Computed values

| Crystal | Space group | Case | experiment | Theory | Atomic volume [Å3/atom] |
|---|---|---|---|---|---|
| Ta₂CuLaO₇Cl | P4/mmm | - | - | SevenNet-l3i5 (machine-learned potential) | 15 |
| Y2Pt | C2/m | - | - | DFT (r2SCAN) | 26 |
| V2GaC | R-3m | - | - | PET-MAD-S 1.6 (machine-learned potential) | 12 |
| MnFeAl4 | P4/mmm | - | - | MACE-MPA-0 (machine-learned potential) | 13 |
| MoTiN₂ | Pnnm | - | - | DFT (PBEsol) | 10 |
| SrBiO3 | C2/m | - | SrBiO3 (P21/c): volume = 15.38 Å³/atom (diffraction) | DFT (r2SCAN) | 16 |
| Pd₃MoTi₄ | P4/mmm | - | - | DFT (r2SCAN) | 16 |
| Ba3Mg2Zn4 | C2/m | - | - | DFT (r2SCAN) | 31 |
| Ni₂FeTa | I4/mmm | - | - | DFT (r2SCAN) | 12 |
| Nb12O29 | C2/m | +1.6% biaxial strain in the (100) plane | unstrained Nb12O29 (C2/m): volume = 13.96 Å³/atom (diffraction) | DFT (r2SCAN) | 14 |
| ScCsSiS₄ | P2₁/m | - | - | r2SCAN+rVV10 | 25 |
| HgTl₂Br₈ | C2/m | - | - | r2SCAN+rVV10 | 33 |
| YSrS₂ | R3̄m | - | - | DFT (r2SCAN) | 24 |
| Ir₂MgSi | Fm3̄m | - | - | DFT (r2SCAN) | 13 |
| FeNb₅ | P4/mmm | - | - | DFT (PBEsol) | 16 |
| Ga3B4P7 | I-4m2 | at 6 GPa | - | hybrid DFT (HSE06) | 14 |